Computed values

According to r2SCAN, Sr2AgCuBi2 (space group Amm2, orthorhombic) has a volume of 29 Å³/atom.

At the PET-MAD-S 1.6 (machine-learned potential) level, CaMg2S3 (space group P-3m1, trigonal) shows a volume of 19 Å³/atom.

According to r2SCAN, Bi9Si6O26 (space group P1, triclinic) has a volume of 14 Å³/atom.

At the HSE06 level, potassium hexafluoroaluminate (K3AlF6) (space group I4/m, tetragonal) shows a volume of 16 Å³/atom.

At the LDA level, YCuTl5 (space group P4/mmm) shows a volume of 24 Å³/atom.

At the r2SCAN level, wurtzite CdS (space group P63mc) (+2% uniaxial strain along [11-20]) shows a volume of 26 Å³/atom. In experiments on unstrained CdS (P63mc), the volume is 25.12 Å³/atom (diffraction).

At the r2SCAN+rVV10 level, titanium monosulfide (TiS) (space group P-6m2, hexagonal) shows a volume of 15 Å³/atom. Measurements on TiS (R-3m) find a volume of 14.86 Å³/atom (diffraction).

According to r2SCAN, rhombohedral lanthanum cobaltite (-0.5% (0001) biaxial strain) has a volume of 11 Å³/atom. As measured, unstrained LaCoO3 (Pm-3m) has a volume of 11.15 Å³/atom (diffraction).

At the SOGGA11 level, VW (space group Pm-3m, cubic) shows a volume of 15 Å³/atom.

According to HSE06, Nb5Pd (space group Cmmm, orthorhombic) has a volume of 17 Å³/atom.

At the r2SCAN level, Y4Pd15Sb (space group P4/mmm, tetragonal) shows a volume of 17 Å³/atom.

According to r2SCAN+U, AgMnF6 (space group P-1, triclinic) has a volume of 13 Å³/atom.